Simulation summary

formula; symmetry; system; expt.; method; result
MoAl; P4/nmm; -; -; PBEsol+DMFT; electronic heat capacity coefficient γ 2.426 mJ/(mol K²)
BeSeO3·H2O; P212121; -; -; r2SCAN; "vibrational entropy (50 K) 8.8 J/(mol K); vibrational entropy (100 K) 29.6 J/(mol K); vibrational entropy (200 K) 72.8 J/(mol K); vibrational entropy (298 K) 112.0 J/(mol K); vibrational entropy (600 K) 206.4 J/(mol K); vibrational entropy (1000 K) 291.2 J/(mol K)"
AuIn2 alloyed with Fe at 1 of 7 Au positions and Ga at 1 of 14 In positions; -; -; -; r2SCAN; "volume change on forming from the elements 0.630 %; heat of formation -0.236 eV/atom; energy above competing phases 0.042 eV/atom"
GaCoGe; Pnma; -; -; PBEsol+DMFT at 600 K with a fixed double counting; "magnetic ions' share of the states at the poorer edge of the gap by DMFT, taken as 0 if there is no gap or a wide band sets it 0.00 %; electronic heat capacity coefficient by DMFT 6.51 mJ/(mol K²)"
Bi8Se9; R-3m; -; formation enthalpy -500 kJ/mol (powder, 298 K, EMF of concentration cells); r2SCAN+rVV10; "energy above hull 4 meV/atom; cohesive energy 3.01 eV/atom; states at Fermi level 0.04 per eV per atom; unenhanced Sommerfeld coefficient 1.7 mJ/(mol K²); density 7.82 g/cm³; formation energy with spin-orbit coupling -0.302 eV/atom"
Rh2SrBaGe2; P4mm; -; -; r2SCAN+rVV10; "energy above hull 2 meV/atom; cohesive energy 4.74 eV/atom; states at Fermi level 0.51 per eV per atom; unenhanced Sommerfeld coefficient 7.20 mJ/(mol K²); density 6.00 g/cm³"
In4MgCaS8; R3m; -; -; r2SCAN; "vibrational entropy (50 K) 53 J/(mol K); vibrational entropy (100 K) 148 J/(mol K); vibrational entropy (200 K) 321 J/(mol K); vibrational entropy (298 K) 442 J/(mol K); vibrational entropy (600 K) 676 J/(mol K); vibrational entropy (1000 K) 851 J/(mol K)"
Al12Ga2Zn5; Immm; -; -; r2SCAN; "energy above hull 72 meV/atom; cohesive energy 2.88 eV/atom; states at Fermi level 0.35 per eV per atom; unenhanced Sommerfeld coefficient 15.6 mJ/(mol K²); density 4.24 g/cm³"
kotulskite (palladium monotelluride) (PdTe); -; +1.2% [1-100] uniaxial strain; PdTe (P63/mmc): Sommerfeld coefficient 6.3 mJ/(mol K²) (below 10 K, from the heat capacity, on a polycrystal); PBEsol+DMFT; electronic heat capacity coefficient γ 2.496 mJ/(mol K²)
SrNiH4; Cmcm; -; -; r2SCAN; "energy above hull 12 meV/atom; cohesive energy 3.06 eV/atom; states at Fermi level 0.02 per eV per atom; unenhanced Sommerfeld coefficient 0.30 mJ/(mol K²); density 4.26 g/cm³"
Cd2(SeO3)F2; Pnma; -; -; r2SCAN; "vibrational entropy (50 K) 24.8 J/(mol K); vibrational entropy (100 K) 71.2 J/(mol K); vibrational entropy (200 K) 152.8 J/(mol K); vibrational entropy (298 K) 213.6 J/(mol K); vibrational entropy (600 K) 338.4 J/(mol K); vibrational entropy (1000 K) 436.8 J/(mol K)"
CaAg2Ge2; I4/mmm; -; -; r2SCAN; "specific heat at 300 K 0.313 J/(g K); electrons part of heat capacity 1.0 J/(mol K)"